compound; space group; case; theory; remark; calculated band gap [eV]; measured
Ag2AlF5; -; (010) film, about 14 Å thick (on the ordered crystal's own axes), with H for the outermost F; HSEsol; -; 2.41; -
orthorhombic Y4GePTe2; #65; -; PBEsol; -; 0.00; -
scheelite-type barium molybdate; #88; -; GW (G0W0 from HSE06); -; 6.77; band gap 4.43 eV (Urbach fit of absorption edge)
Nb6AlSn; Pm-3; -; r2SCAN; -; 0.00; -
ScB3O6; Ibam; -; HSE06; -; 5.86; -
K6AuCl5; C2/m; -; r2SCAN+rVV10; -; 4.46; -
hexagonal Cs3K3GaSb3; #194; -; HSE06+D3; -; 0.00; -
monoclinic Rb3Dy2BiTe6; #12; -; HSE06; 4f levels left out; 2.67; -
monoclinic La4Sb2N2S; #12; -; r2SCAN+rVV10; -; 0.00; -
monoclinic ordered Hf0.5Zr0.5S0.5Se1.5; #8; sheet, 3 layers; HSE06@PBE; -; 1.31; -
rhombohedral GST124; #160; -; r2SCAN+rVV10; -; 0.25; -
triclinic Mg2Zn3CdSe4Te2; #1; -; TASK; -; 3.02; -
rhombohedral Sr2Pd3O8; #166; -; HSE06; -; 2.34; -
Rb2BaV3F12; C2/m; -; HSE06; -; 0.00; -
K3NaAu2As2; Pm; -; HSE06; -; 1.31; -
monoclinic SrSn2F6; #15; -; HSE06; -; 4.63; -
HfS2; P-3m1; on the lattice of HfSe2; HSE06; -; 2.27; unstrained HfS2 (1T octahedral layered, P-3m1): band gap 1.96 eV
orthorhombic sodium triniobate; #72; -; GW (G0W0 from r2SCAN); -; 3.88; -
Ca2Pd4SnGeSi2; P4mm; 1 + 1 superlattice; HISS; -; 0.00; -
Ra2FeThO6; Fm-3m; -; HSE06; -; 0.00; -
monoclinic TaNbC; #8; -; PBEsol; -; 0.00; -
rhombohedral Mn3Co4Zn; #166; -; r2SCAN+rVV10; -; 0.00; -
hexagonal Ta9Sn3N4; #193; -; PBEsol; -; 0.00; -
V2SnSb; Pmma; 2 + 2 superlattice; r2SCAN; -; 0.00; -